{"formula": "Ca2Pd2Mg", "sg": "Immm", "xc": "HISS", "calculated band gap [eV]": 0.00}
{"formula": "HoCoGe", "sg": "Pnma", "xc": "r2SCAN", "intraband plasma frequency [eV]": 2.10, "root-mean-square Fermi velocity [×10⁵ m/s]": 1.80, "electrical resistivity times electron MFP [×10⁻¹⁶ Ω m²]": 22.3, "ωp,min [eV]": 1.72, "plasma frequency along the direction where it is highest [eV]": 2.51, "ρ0λ along the best axis [×10⁻¹⁶ Ω m²]": 16.3}
{"formula": "La2Ti4O11", "sg": "C2/c", "case": "at 300 K", "xc": "r2SCAN", "lattice thermal conductivity [W m⁻¹ K⁻¹]": 2.7, "kL (no isotope scattering) [W m⁻¹ K⁻¹]": 2.7, "phonon thermal conductivity for a grain size of 100 nm [W m⁻¹ K⁻¹]": 2.1, "phononic thermal diffusivity [mm²/s]": 1.1, "constant-volume heat capacity [MJ/(m³ K)]": 2.49, "heat-capacity-weighted relative anharmonic linewidth (% of phonon frequency)": 3.4}
{"formula": "Rh2O3(II)-type iron sesquioxide", "sg": "Pbcn", "xc": "r2SCAN+U", "modulus of elasticity in shear [GPa]": 95.8, "elastic modulus [GPa]": 250, "Poisson ratio (ν)": 0.31, "ρ [g/cm3]": 5.38, "bulk modulus B [GPa]": 215, "elastic anisotropy index Aᵁ": 0.08, "experimental value": "Fe2O3 (R-3c): Poisson's ratio 0.311 (298 K), density 5.12 g/cm³ (given as specific gravity); Fe2O3 (hematite, R-3c): shear modulus 94 GPa, Young's modulus 200 GPa (approximate), bulk modulus 206.6 GPa (298 K, adiabatic)"}
{"formula": "CaLaMg2", "sg": "P4/mmm", "xc": "r2SCAN", "average QTAIM atomic volume of Ca [Å^3]": 18.3, "average QTAIM atomic volume of La [Å^3]": 33.7, "average QTAIM atomic volume of Mg [Å^3]": 37.3}
{"formula": "PuBrF2", "sg": "Cmcm", "xc": "r2SCAN+U", "mean Bader effective charge QB of Pu [e]": 2.27, "mean Bader effective charge QB of Br [e]": -0.68, "mean Bader effective charge QB of F [e]": -0.80}
{"formula": "LaYAgZn", "sg": "P4mm", "xc": "r2SCAN+SOC", "density of states within about 0.4 eV of the Fermi energy [states/eV per atom]": 0.856}
{"formula": "Mg5Ga4Bi", "sg": "P4/mmm", "xc": "r2SCAN", "Ga-4s N(EF) per eV per Ga atom": 0.11, "Ga-4p N(EF) per eV per Ga atom": 0.45, "Bi-6s N(EF) per eV per Bi atom": 0.033, "Bi-6p N(EF) per eV per Bi atom": 0.50}